DFT results

1. velikite (Cu₂HgSnS₄), at 2 GPa: DFT-HSE06 computed smallest direct gap 0.787 eV, median energy of the optical transitions 4.728 eV [measured: Cu2HgSnS4 (I-42m) at ambient pressure: band gap = 0.9 eV (powder, diffuse reflectance)]
2. Ir(001) on top of CuAlO₂(011̄2) (delafossite type): r²SCAN+rVV10 spacing 1.77 Å